First-principles data

MgBe2N2 in Fddd | DFT-PBE | shear modulus G 130.7 GPa | modulus of elasticity in tension 315 GPa
CuVS3 in Pnma | DFT-r2SCAN | shear modulus G 25 GPa | modulus of elasticity in tension 64 GPa
WOCl3 in P42/n | r2SCAN+rVV10 | shear modulus G 15 GPa | modulus of elasticity in tension 37 GPa
palladosilicide (palladium silicide) | DFT-r2SCAN | shear modulus G 53 GPa | modulus of elasticity in tension 145 GPa
BiAu3S3 in R3c | DFT-r2SCAN | shear modulus G 14 GPa | modulus of elasticity in tension 38 GPa
Th3Sn2C in P4/mbm, nonmagnetic calculation | DFT-r2SCAN | shear modulus G 41 GPa | modulus of elasticity in tension 107 GPa
TlTmTe2 in P63/mmc | r2SCAN+rVV10 | shear modulus G 21.5 GPa | modulus of elasticity in tension 54 GPa
LuAuS2 in R-3m | r2SCAN+rVV10 | shear modulus G 12 GPa | modulus of elasticity in tension 34 GPa
Li3SbO4 in P2/c | DFT-r2SCAN | shear modulus G 64 GPa | modulus of elasticity in tension 158 GPa
osarsite (OsAsS) | DFT-r2SCAN | shear modulus G 128.7 GPa | modulus of elasticity in tension 313 GPa
TiTc2Si in Fm-3m | DFT-r2SCAN | shear modulus G 93 GPa | modulus of elasticity in tension 248 GPa
BaZnSb2 in I4/mmm | DFT-r2SCAN | shear modulus G 25 GPa | modulus of elasticity in tension 63 GPa
SrPuO4 in C2/m | DFT-r2SCAN | shear modulus G 42 GPa | modulus of elasticity in tension 115 GPa
W2CrReB4 in Pmm2, nonmagnetic calculation | DFT-r2SCAN | shear modulus G 191 GPa | modulus of elasticity in tension 486 GPa
SrTaCrB6 in Imm2 | DFT-r2SCAN | shear modulus G 156 GPa | modulus of elasticity in tension 367 GPa
scheelite-type lutetium phosphate | DFT-r2SCAN | shear modulus G 85 GPa | modulus of elasticity in tension 220 GPa [experiment: LuPO4 (I41/amd): shear modulus = 73.3 GPa (Hill average of elastic constants measured by Brillouin scattering), Young's modulus = 192.1 GPa (Hill average of elastic constants measured by Brillouin scattering)]
NaNbS2 in P63/mmc | DFT-PBE | shear modulus G 49 GPa | modulus of elasticity in tension 121 GPa
RuPo2 in Pa-3 | r2SCAN+rVV10 | shear modulus G 67 GPa | modulus of elasticity in tension 166 GPa
Ni2NbIn in Fm-3m | DFT-r2SCAN | shear modulus G 57.3 GPa | modulus of elasticity in tension 156 GPa
Cr2RuGe in F-43m | DFT-r2SCAN | shear modulus G 62 GPa | modulus of elasticity in tension 164 GPa
Sc3Ni2CuGa3 in P-62m, no spin | DFT-r2SCAN | shear modulus G 58 GPa | modulus of elasticity in tension 150 GPa
Li4ZnP2 in R-3m | DFT-r2SCAN | shear modulus G 44 GPa | modulus of elasticity in tension 104 GPa
PbB2O3F2 in P63cm | r2SCAN+rVV10 | shear modulus G 65 GPa | modulus of elasticity in tension 156 GPa
TaCoAs in Pnma | DFT-r2SCAN | shear modulus G 96 GPa | modulus of elasticity in tension 253 GPa
Ti3Ru2PdSb3 in Imm2 | DFT-r2SCAN | shear modulus G 41 GPa | modulus of elasticity in tension 113 GPa
Cs2Hg(SeO3)2 in R-3m | DFT-r2SCAN | shear modulus G 8 GPa | modulus of elasticity in tension 22 GPa
ordered LiTaSe1.5S0.5 in P3m1 | DFT-r2SCAN | shear modulus G 55.4 GPa | modulus of elasticity in tension 135 GPa
YIrTe in F-43m | DFT-r2SCAN | shear modulus G 52 GPa | modulus of elasticity in tension 136 GPa
Hg2SnSe4 in Pc | r2SCAN+rVV10 | shear modulus G 15 GPa | modulus of elasticity in tension 39.1 GPa
NaNbV2O8 in C2/m | r2SCAN+rVV10 | shear modulus G 29 GPa | modulus of elasticity in tension 71 GPa
HfFeInAl4 in P4/mmm | DFT-r2SCAN | shear modulus G 69 GPa | modulus of elasticity in tension 169 GPa
La3Cu2Br2 in P-6m2 | DFT-r2SCAN | shear modulus G 14 GPa | modulus of elasticity in tension 38 GPa